Computed values

Rh3InBi2 (P-6) / rev-vdW-DF2 / volumetric mass density 11.17 g/cc / DOS(E<sub>F</sub>) 0.545 per eV per atom
Rb3Ir2H9 (P63/mmc) / r²SCAN / shortest Ir–H bond length 1.61 Å / shortest Rb–H bond length 2.96 Å
Zr<sub>4</sub>MoC<sub>4</sub> (I4/m, No. 87) / PET-OMat-S (machine-learned potential) / C<sub>44</sub> 123.2 GPa / ν<sub>H</sub> 0.215 / longitudinal sound velocity v<sub>l</sub> (polycrystalline) 7.392 km s⁻¹ / transverse wave speed c<sub>T</sub> in a polycrystalline solid 4.451 km s⁻¹ / θ<sub>D</sub> from the mean sound velocity 613.2 K
BT4 (Pmmn, No. 59) / r2SCAN+rVV10 / lattice parameter a 3.780 Å / unit cell dimension b 14.521 Å / unit-cell edge length c 6.299 Å [expt.: a = 3.794, b = 14.527, c = 6.293 Å (on the paper's own axes)]
Ti<sub>4</sub>GaAl<sub>3</sub> (Pmmm, No. 47) / r²SCAN / shear modulus 78.2 GPa / Young's modulus (Y) 192 GPa / ν 0.23 / volumetric mass density 4.46 g/cc / bulk modulus (K) 117 GPa
ZrNi<sub>15</sub>Si<sub>4</sub> (P4/mmm, No. 123) / r²SCAN / bare intraband plasma frequency ħω_p 1.91 eV / smallest eigenvalue of the unscreened plasma frequency tensor 1.28 eV / position of the lowest plasmon resonance 19.05 eV / −ε′/ε″ (633 nm) 0.32 / solar absorptance at zero transmittance 37 % / visible light transmission (VLT) through a 10 nm film 18 %
Sc<sub>6</sub>Mg<sub>5</sub>Sn (Cmmm, No. 65) / r²SCAN / mean Bader atomic volume of scandium 17.1 Å^3 / mean Bader atomic volume of magnesium 24.9 Å^3 / mean Bader atomic volume of tin 45.0 Å^3
Cs2Li2NpTe4 (C2/m) / r2SCAN+rVV10 / magnitude of e²qQ/h at the Li site 0.031 MHz / highest nuclear quadrupole resonance frequency of lithium 0.016 MHz
MgGaAlSe2TeS (P1), P1 order with 50% unlike pairs / GGA-PBEsol / ΔE relative to the P1 ordered structure (100% unlike pairs) 7.662 meV/atom
Im-3m Fe(110) on Fm-3m SrO(100) / r2SCAN+rVV10 (remark: this method failed a lab check: work of separation) / work per unit area to separate the interface into two free surfaces 1.06 J/m2
LiAg<sub>3</sub>O<sub>2</sub> (Ibam, No. 72) / r²SCAN / computed lowest direct bandgap 1.02 eV
barium silicide (P4<sub>3</sub>32, No. 212), negative charge carriers (e⁻) / HSE06 with spin–orbit coupling / (S²σ/τ)_max at room temperature 17 ×10¹⁰ W/(m K² s) / (S²σ/τ)_max at T = 600 K 36 ×10¹⁰ W/(m K² s) / (S²σ/τ)_max at T = 900 K 53 ×10¹⁰ W/(m K² s)
CuIn<sub>2</sub>S<sub>4</sub> (Imma, No. 74) / r²SCAN / magnetic moment per atom 0.00 μ_B/atom
Cs<sub>3</sub>RbMg<sub>2</sub>Pb<sub>2</sub> (Pm, No. 6) / HSE / computed lowest direct bandgap 0.37 eV / computed E<sub>gap</sub> with SO coupling 0.18 eV / computed direct band gap with SOC 0.47 eV
Ag<sub>2</sub>GaBO<sub>4</sub> (I-4, No. 82) / r2SCAN with spin–orbit coupling (remark: The undoped crystal's own electrons and holes change the coefficient by 10 μV/K or more up to 10¹⁸ per cm³ at 600 K and up to 10¹⁹ at 900 K, and the second set's often at heavier doping and lower temperature too. Those values, of which some even have their sign reversed, hang on the gap, and on giving electrons and holes the same relaxation time. r2SCAN usually makes a gap too narrow. HSE06 gives these bands a gap of 2.03 eV) / ratio of electrical conductivity to relaxation time at 600 K without doping 0.0036 ×10¹⁸ per Ω m s / ratio of electrical conductivity to relaxation time at 900 K without doping 0.10 ×10¹⁸ per Ω m s
SrZrPd<sub>2</sub> (P4/mmm, No. 123) / r²SCAN / bulk modulus B<sub>0</sub> 78 GPa
SrMgAg<sub>2</sub>Al (I-4m2, No. 119) / r²SCAN / N_4d(E<sub>F</sub>) of Sr in states/(eV·Sr atom) 0.77 / N_4d(E<sub>F</sub>) of Ag in states/(eV·Ag atom) 0.057 / N_3p(E<sub>F</sub>) of Al in states/(eV·Al atom) 0.92
Cu3Au-type NbIr<sub>3</sub> / r²SCAN / ω<sub>max</sub> 245 cm-1 / average phonon wavenumber 155 cm-1 / Debye temperature θ<sub>D</sub> from the average phonon frequency 298 K / largest frequency gap in the phonon band structure 0 cm-1 / ZPVE 28.9 meV/atom / specific heat at constant volume at 298 K 0.142 J/g·K
Pb<sub>9</sub>TiO<sub>11</sub> (P4, No. 75) / r2SCAN+rVV10 / bulk modulus B<sub>0</sub> 34 GPa
Li3AuO3 (P42/mnm) / HSE / computed energy gap 3.60 eV
CaLaCd<sub>2</sub>Si<sub>2</sub> (Imm2, No. 44) / GGA-PBEsol / cell volume per atom 23.2 Å³ per atom
La<sub>3</sub>CoIn (Pm-3m, No. 221) / r²SCAN / electron occupation of the 5d subshell per lanthanum atom 2.2 / normalized first moment of the occupied La 5d projected density of states about E<sub>F</sub> -1.70 eV / electron occupation of the 4f subshell per lanthanum atom 0.2 / normalized first moment of the occupied La 4f projected density of states about E<sub>F</sub> -1.39 eV / electron occupation of the 3d subshell per cobalt atom 7.9 / normalized first moment of the occupied Co 3d projected density of states about E<sub>F</sub> -2.28 eV
RbCuZnS<sub>2</sub> (Cmme, No. 67) / HSE / computed energy gap 3.36 eV
AgMg5S6 (C2/m) / r²SCAN / Re ε<sub>r</sub> at 633 nm wavelength 2.7 / optical dielectric constant (imaginary part, 633 nm) 1.7